First-principles data

CsAuSe3 (space group C2/c), hole carriers
functional: r2SCAN + spin-orbit coupling
remark: The undoped crystal's own electrons and holes change the coefficient by 10 μV/K or more up to 10¹⁸ per cm³ at 900 K, and the second set's often at heavier doping and lower temperature too. Those values hang on the gap, and on giving electrons and holes the same relaxation time. r2SCAN usually makes a gap too narrow. HSE06 gives these bands a gap of 1.71 eV
Seebeck coefficient at 900 K (doping 1e+18 per cm³): 696 μV/K
Seebeck coefficient at 900 K (doping 1e+19 per cm³): 510 μV/K
Seebeck coefficient at 900 K (doping 1e+20 per cm³): 316 μV/K
Seebeck coefficient at 900 K (doping 1e+21 per cm³): 146 μV/K

InAlPSb (space group P-4m2)
functional: PBEsol
elastic constant C33: 85.49 GPa
elastic constant C44: 36.26 GPa
Poisson's ratio (Hill average): 0.288
Vickers hardness (empirical estimate): 4.435 GPa
longitudinal speed of sound in a polycrystal: 4.672 km/s
transverse speed of sound in a polycrystal: 2.547 km/s

Ni8Pd3As4 (space group Fm-3m)
functional: r2SCAN
shear modulus: 63 GPa
Young's modulus: 170 GPa

Hg3Cd8MoS12 (space group P1)
functional: r2SCAN+rVV10
energy of formation: -0.5 eV per atom

MgRh2S4 (space group Fd-3m)
functional: r2SCAN
volume: 18 Å³ per atom

TiSe5 (space group Cmcm)
functional: r2SCAN
remark: only rough, in a semimetal
ratio of the second-greatest to the greatest of the three principal plasma energies: 0.66

Hf0.9Ti0.1S3 (space group P21/m), disordered solid solution
functional: HSE06
computed band gap with spin-orbit coupling: 1.87 eV
computed least direct gap: 1.91 eV
computed gap bowing: 0.37 eV

MgPdAu4 (space group C2/m)
functional: r2SCAN
remark: metallic, and in good metals electrons carry most of the heat
bulk over shear modulus: 4.28
longitudinal sound speed: 3.50 km/s
transverse sound speed: 1.48 km/s
mean sound speed: 1.67 km/s
Debye temperature: 194 K
minimum lattice thermal conductivity: 0.55 W/(m K)

Fe5P6TeO24 (space group P1)
functional: r2SCAN+U
bulk over shear modulus: 2.81
longitudinal sound speed: 6.78 km/s
transverse sound speed: 3.33 km/s
mean sound speed: 3.74 km/s
Debye temperature: 482 K
minimum lattice thermal conductivity: 1.4 W/(m K)

Ir2NbAl (space group P4/mmm)
functional: r2SCAN
plasma energy: 6.8 eV
root mean square Fermi speed: 0.79 ×10⁶ m/s
coupling weighted logarithmic mean phonon energy: 14 meV
coupling weighted root mean square phonon energy: 17 meV
lambda times mean square phonon energy: 160 meV²
phonon energy below which half of lambda lies: 14 meV

La2Mg4RuCu (space group Amm2)
functional: r2SCAN
remark: metallic, and in good metals electrons carry most of the heat
bulk over shear modulus: 1.96
longitudinal sound speed: 4.13 km/s
transverse sound speed: 2.27 km/s
mean sound speed: 2.53 km/s
Debye temperature: 264 K
minimum lattice thermal conductivity: 0.59 W/(m K)

C54 titanium digermanide (space group Fddd), +0.5% biaxial strain in the (010) plane
functional: rVV10+SOC
volume: 17 Å³ per atom
lab value: unstrained TiGe2 (Fddd): volume = 15.97 Å³/atom (diffraction)